Laboratory data

Q: What conventional cell volume has been measured for RbGeSe3 (Pna21, 80 atoms per cell, 293 K, diffraction)?
A: 2554 Å³, or 31.92 Å³ per atom.